Computed values

Within r2SCAN, Y6CuZn5 [Immm, no. 71] is found to have a volume of 22.3 Å³ per atom.
GaGeIO6 [P312, no. 149] was studied in PBEsol, where its volume equals 12.3 Å³ per atom.
HfTi2Ga [Pmmm, no. 47] was studied in r2SCAN, where its volume equals 17.5 Å³ per atom.
SrNiPuO6 [C2/c, no. 15] was studied in r²SCAN+U, where its volume equals 14.2 Å³ per atom.
Within r2SCAN, Ca2MgNi4Sb3 [P-4m2, no. 115] is found to have a volume of 19.1 Å³ per atom.
A chemically disordered alloy of CdSi0.5Sn0.5P2 [I-42d, no. 122] was studied in r²SCAN+rVV10, where its volume equals 23.1 Å³ per atom.
Measurements on Rb0.125Li0.875Ge (P63mc) find a volume of 21.55 Å³/atom (diffraction). ordered Rb0.125Li0.875Ge [P6_3mc, no. 186] was studied in r2SCAN, where its volume equals 20.9 Å³ per atom.
W2TaMo3 [P4mm] was studied in EAM (force field), where its volume equals 16.1 Å³ per atom.
Within r2SCAN, K7RbPd4S4Se4 [P1, no. 1] is found to have a volume of 26.0 Å³ per atom.
Within r2SCAN, a chemically disordered alloy of Mg0.267Sc0.733S [Fm-3m, no. 225] is found to have a volume of 17.7 Å³ per atom.
PdCu2Ga [P4/mmm] was studied in BLYP, where its volume equals 14.4 Å³ per atom.
Sc5Pt3 [P63/mcm] was studied in r2SCAN, where its volume equals 19.4 Å³ per atom.